Computed values

Fe<sub>2</sub>IrSi (F-43m) was studied in r2SCAN, where its magnetization M equals 1.28 μ_B/atom.
fcc calcium (Fm-3m) ((001) plane strained biaxially by -4.5%) was studied in PET-OMAD-S (machine-learned potential), where its ΔE vs. the undeformed cell equals 11.38 meV atom⁻¹ and its mean biaxial stress (tension positive) equals -1.122 GPa.
Within SCAN, K4BeSb2 (R-3m) (remark: doubtful) is found to have a m<sub>h</sub>* (harmonic average over directions) of 1.803 m0.
Within PET-OMAD-S (machine-learned potential), Nb<sub>2</sub>CSi (P-6m2) is found to have a mean atomic volume of 13.6 Å^3/atom.
Te<sub>7</sub>O<sub>12</sub>F<sub>4</sub> (C2) was studied in r2SCAN+rVV10, where its magnetization M equals 0.00 μ_B/atom.
Within r2SCAN+rVV10, NiFeP<sub>2</sub>S<sub>6</sub> (C2) is found to have a density ρ of 3.23 g/cm^3, a signed distance to the hull of all other phases (positive above) of 8 meV atom⁻¹ and an E<sub>coh</sub> of 3.96 eV atom⁻¹.
manganese(II) chloride (Pbcn) was studied in r2SCAN+U, where its ΔH<sub>f</sub> equals -1.62 eV atom⁻¹. As measured, MnCl2 (R-3m) has a formation enthalpy of -473 kJ/mol (298 K).
KAg<sub>4</sub>AsO<sub>4</sub> (F-43m) was studied in r2SCAN, where its magnetization M equals 0.00 μ_B/atom.
potassium metavanadate (C2/c) was studied in r2SCAN+U, where its magnetization M equals 0.00 μ_B/atom.
gallium trichloride (R-3c) was studied in PBEsol, where its density ρ equals 3.509 g/cm^3, its mean nearest-neighbour (NN) spacing equals 2.381 Å, its lattice parameter a equals 5.978 Å, its c-axis length equals 16.15 Å and its average distance from the Cl site to its 2 nearest neighbors equals 2.381 Å. Experiment gives GaCl3 (triclinic, P-1) a density of 2.47 g/cm³.
SrLuReH<sub>6</sub> (F-43m) was studied in r2SCAN, where its ΔH<sub>f</sub> equals -0.55 eV atom⁻¹.
Within r2SCAN+rVV10, Ca<sub>3</sub>MgN (P6<sub>3</sub>/mmc) is found to have a mean atomic volume of 27.3 Å^3/atom.
LiSi2N3 (Cmc21) was studied in AFQMC on cohesion (with the RPA's size correction), where its E<sub>coh</sub> (AFQMC) equals 5.62 eV atom⁻¹ and its correlation share of E<sub>coh</sub> equals 36 %.
La<sub>3</sub>PbTe<sub>4</sub> (Pm-3m) was studied in PBEsol, where its bulk modulus B<sub>0</sub> equals 56 GPa.
Within r2SCAN+U linear response, Monte Carlo, NdCrOS (P4/nmm) (transition: Néel) is found to have an AFM transition temperature T_N from linear-response J<sub>ij</sub> of 574 K.
Within a Pourbaix diagram (r2SCAN, with tabulated energies of ions and oxides), Nd3Lu4Mg13 (P4mm) (pH: 7) is found to have a Pourbaix decomposition energy at pH 7 and 0 V of 4.79 eV atom⁻¹, a proportion of atoms other than O and H forming aqueous or gaseous species at 0 V and pH 7 of 100 % and a volume ratio of oxygen-containing solid products to the parent phase at pH 7 and 0 V of 0.0.